First-principles data

Crystal; Space group; System; Theory; Remark; Result; observed
Zr4AuGa; P4/mcc; -; r2SCAN; -; "volume-normalised absorption cross-section of a small spherical particle in water over 400–700 nm 19 μm²/μm³; volume-normalised absorption cross-section of a small spherical particle in water over 700–1350 nm 5.7 μm²/μm³"; -
yttrium manganese germanide (YMnGe); P4/nmm, #129; -; r2SCAN; -; "principal component of the electric field gradient at the germanium site 1.96 ×10²¹ V/m²; Ge quadrupolar asymmetry parameter η_Q 0.00; absolute value of eQV_zz/h at the germanium nucleus 9.28 MHz; highest-frequency Ge NQR line 1.55 MHz"; -
Y2HfP3; P-3m1; -; MS-B86bl; -; density of states N(E) averaged over approximately E_F ± 0.4 eV 0.234 states/eV per atom; -
barium magnesium zinc germanide (BaMg2Zn2Ge2); R-3m, #166; -; r2SCAN; -; "spectral reflectance R(λ) at 450 nm 57 %; spectral reflectance R(λ) at 550 nm 51 %; spectral reflectance R(λ) at 633 nm 53 %; spectral reflectance R(λ) at 650 nm 53 %"; -
manganese vanadium boride (MnVB6); Cm, #8; -; revTPSS; -; net magnetic moment μ 0.1 μB/atom; -
monoclinic Li2FeSiO4; P2_1/c, #14; at 300 kelvin; r2SCAN+U; -; "lattice thermal conductivity along the a axis within a single 100 nm grain 5.9 W/m·K; phonon thermal conductivity in the b direction inside one 100 nm grain 4.2 W/m·K; intragranular κ_lat along the c axis (grain size 100 nm) 3.6 W/m·K"; -
Ba-Ca-Al compound BaCaAl; I4mm, #107; -; r2SCAN; -; theoretical bandgap 0.0 eV; -
Lu-In compound Lu2In; P6_3/mmc, #194; constrained to the Y2In lattice; PBEsol; -; lowest Γ-point phonon frequency excluding acoustic modes (imaginary reported as negative) 43.86 cm⁻¹; -
BaZrGeO5(110); C2/c, #15; O termination above Ba; r2SCAN; -; theoretical band gap at the surface 3.07 eV; -
Fe-Rh compound Fe8Rh; I4/mmm, #139; -; r2SCAN; -; formation energy from the elements -0.1 eV/atom; -
Sr2Ag3In4Sn; P-4m2; -; r2SCAN; -; DOS at the Fermi level (SOC included) 0.38 per eV per atom; -
amorphous Si72Al22Ca6 oxynitride with 70% N; -; -; r2SCAN+rVV10; a learned potential made the glass; "density 2.919 g cm⁻³; Young modulus 184.308 GPa; average cation coordination 4.202; mean bond distance 1.824 angstrom; formation energy relative to the pure elements -1.685 eV/atom"; -
lapieite (CuNiSbS3); -; nickel-on-antimony antisite; DD-RSH-CAM; further charges may be stable; "(0/1-) thermodynamic transition level above the valence band edge 0.46 eV; (0/1-) thermodynamic transition level below the conduction band edge 1.31 eV"; -
(H3O)SO3Cl; Pnma, #62; -; r2SCAN+rVV10; -; "absolute value of eQV_zz/h at the chlorine nucleus 66.9 MHz; highest-frequency Cl NQR line 33.4 MHz"; -
SrCa4O5; C2/m; -; r2SCAN0; -; formation energy from the elements -3.1 eV/atom; -
Co-Pd-Pt compound Co3Pd3Pt2; Cmmm, #65; -; r2SCAN+SOC; -; "MAE density 1.59 MJ/m³; magnetocrystalline energy 0.36 meV per magnetic atom; magnetocrystalline anisotropy field μ₀H_A 4.7 T; magnetic hardness parameter √(K/(μ₀M_s²)) 1.67; theoretical maximum energy product 142 kJ/m³; spin contribution to the magnetization 0.85 T"; -
NaNpP2O7; C2, #5; -; r2SCAN+U; -; "hull distance 62 meV atom⁻¹; density 4.65 g cm⁻³"; -
Pt-Fe-Al compound Pt2FeAl; I4/mmm, #139; -; r2SCAN; -; "shortest Pt–Al distance 2.68 angstrom; shortest Pt–Fe distance 2.68 angstrom"; -
calcium molybdenum oxide (Ca3MoO6); C2/m, #12; hole-type charge carriers; HSE06+SOC; The holes are so heavy that they may hop rather than move in bands, which the calculation assumes; "maximum power factor divided by relaxation time at 300 K 19 ×10¹⁰ W/(m K² s); maximum power factor divided by relaxation time at 600 K 24 ×10¹⁰ W/(m K² s); maximum power factor divided by relaxation time at 900 K 26 ×10¹⁰ W/(m K² s)"; -
lithium strontium cobalt nitride (LiSr2CoN2); P4_2/mnm, #136; -; r2SCAN; -; "Li root mean square displacement (1D RMSD) at 298 K 0.136 angstrom; Sr root mean square displacement (1D RMSD) at 298 K 0.089 angstrom; Co root mean square displacement (1D RMSD) at 298 K 0.086 angstrom; N root mean square displacement (1D RMSD) at 298 K 0.096 angstrom"; -
monoclinic SrNb2O6 (010)/tetragonal CuAlSe2 (110) stack; -; -; r2SCAN+rVV10 with HSE06 band edges; -; "valence band offset E_v(SrNb2O6) − E_v(CuAlSe2) -2.86 eV; conduction band offset E_c(SrNb2O6) − E_c(CuAlSe2) -0.66 eV"; -
ScAl2CON; R-3m, #166; -; HSE06+SOC; -; "intrinsic carrier concentration at 600 K 3.6e+15 per cm³; intrinsic carrier concentration at 900 K 2e+17 per cm³"; -
copper platinum fluoride (Cu2PtF6); C2/c, #15; -; r2SCAN+rVV10; -; "DOS at the Fermi level (SOC included) 0.37 per eV per atom; atomization energy per atom with SOC 3.71 eV/atom"; -
C11H7AuIN; P-1, #2; -; rVV10; -; volume 13 Å^3/atom; volume = 13.35 Å³/atom (296 K, diffraction)
BaYAgTe2Se; Cmcm, #63; -; r2SCAN and r2SCAN+rVV10; -; "electronic dielectric constant 7.58; ionic permittivity 7.67; optical index n 2.75; birefringence magnitude 0.112; electronic zero-frequency reflectivity R(0) 0.218; α_el 29.5 Å³ per formula unit"; -
Hf0.92Si0.08O1.56N0.3 glass; -; -; r2SCAN+rVV10; a learned potential made the glass; "Cahill-Pohl minimum thermal conductivity at 300 K 0.94 W/m·K; glass-limit thermal conductivity from Cahill's formula for T ≫ Θ_D 1.1 W/m·K; longitudinal sound velocity v_l 4.98 km/s; transverse sound velocity v_t 2.55 km/s"; -
lanthanum ruthenium carbide (La3RuC3); Cmcm, #63; -; r2SCAN; -; "real part of the dielectric function at 633 nm 8.5; Im(ε) at 633 nm 11"; -
magnesium platinum germanide (Mg5Pt6Ge); Cmmm, #65; -; r2SCAN; -; "average Bader volume of Mg 5.1 Å³; average Bader volume of Pt 24.2 Å³; average Bader volume of Ge 13.4 Å³"; -
tantalum vanadium boride (TaVB2); Amm2, #38; -; r2SCAN; -; formation energy from the elements -0.9 eV/atom; -
Ca3Pt8Sb; R3m; -; r2SCAN; -; "free-carrier plasma energy without interband screening 3.14 eV; minimum unscreened ħω_p over polarizations 2.52 eV; lowest-energy plasmon 12.09 eV; plasmonic FOM (−Re ε/Im ε) at 633 nm 0.01; fraction of incident sunlight absorbed by an opaque specimen 40 %; luminous transmittance of a 10 nm thick film 22 %"; -
La2Ni3PdAs4; C222; -; r2SCAN; -; volume 18 Å^3/atom; -
yttrium scandium tin carbide (Y3ScSn2C); Immm, #71; -; r2SCAN; -; "real part of the dielectric function at 633 nm 8.0; Im(ε) at 633 nm 20"; -